zinc blende InP(110) (F4̄3m); r²SCAN+rVV10; surface ionization energy: 5.4 eV [observed: surface ionisation energy = 5.85 eV ((110) face, photoemission)]
tetragonal ordered Al₂CSe₀.₅S₀.₅ (I4̄); r2SCAN; highest mode slope: 8.5 cm-1/GPa; highest mode Gruneisen parameter: 1.29; least Gruneisen parameter of modes from 50 cm-1: -0.2; bulk modulus: 115 GPa